Calculated properties

Task: estimate the PBEsol result for Ca₄Mg₂BiAsSb₂ (Pm).
Answer: volume 28.0 Å³/atom

Q: What does r²SCAN+U give for CsMnTiOF5 (Imma)?
A: The volume is 16.2 Å³/atom.

Task: estimate the r²SCAN+rVV10 result for Ti3CrCo2 (Cmmm).
Answer: volume 13.4 Å³/atom

Q: What does r²SCAN+D3(BJ) give for Mo₂Zn (P3̄m1)?
A: The volume is 14.9 Å³/atom.

Q: What does GFN1-xTB (tight binding) give for 4H-carborundum (+2.4% uniaxial strain along [11-20])?
A: The volume is 11.5 Å³/atom.
When unstrained SiC (R3m) is measured, the volume is 10.33 Å³/atom (diffraction).

Task: estimate the SG4 result for NaAuZn₂Sn (I4mm).
Answer: volume 20.1 Å³/atom

Q: What does PET-OMAD-S (machine-learned potential) give for Ti₄MoWAl₆ (C2/m)?
A: The volume is 15.4 Å³/atom.

Q: What does r²SCAN+rVV10 give for K₂Fe₂SeS₃ (P1)?
A: The volume is 24.9 Å³/atom.

Q: What does r2SCAN give for Sc₂SeS (R3m)?
A: The volume is 19.0 Å³/atom.

Task: estimate the GFN1-xTB (tight binding) result for Si₂C₃ (I4̄m2).
Answer: volume 10.0 Å³/atom

Q: What does MACE-MPA-0 (machine-learned potential) give for Y3Lu3Ta2O14 (C2)?
A: The volume is 13.3 Å³/atom.

Q: What does r2SCAN give for Ga₅Al₃N₅As₃ (Pm)?
A: The volume is 15.4 Å³/atom.

Task: estimate the r²SCAN+D3(BJ) result for SrZnAsI (R3̄m).
Answer: volume 29.5 Å³/atom

Q: What does r2SCAN give for HfNb₆Mo₅ (P3m1)?
A: The volume is 17.1 Å³/atom.

Task: estimate the r2SCAN result for Mg₁₄CoSn (P6̄m2).
Answer: volume 21.4 Å³/atom

Task: estimate the PET-MAD-S 1.6+D3(BJ) (machine-learned potential) result for BeS (P4/nmm).
Answer: volume 16.0 Å³/atom

Task: estimate the HSE06 result for Ge₂TeSe (R3m).
Answer: volume 25.6 Å³/atom

Task: estimate the LDA result for InAl₄P₃As₂ (I4̄m2).
Answer: volume 21.9 Å³/atom

Task: estimate the vdW-DF3-opt2 result for Y2NiSi (Amm2).
Answer: volume 20.9 Å³/atom

Q: What does r2SCAN give for Ti₄VMn₅ (P4/mmm)?
A: The volume is 13.7 Å³/atom.

Task: estimate the r2SCAN result for Be₄TeS₃ (Pmn2₁).
Answer: volume 16.3 Å³/atom

Q: What does r2SCAN give for La₃Pt₂Ga₄ (C2/m)?
A: The volume is 22.6 Å³/atom.

Q: What does r2SCAN give for Co₂AgCu₃Al₂ (R3m)?
A: The volume is 12.7 Å³/atom.

Q: What does PBEsol give for Cs3RbPd2H8 (P-4)?
A: The volume is 22.7 Å³/atom.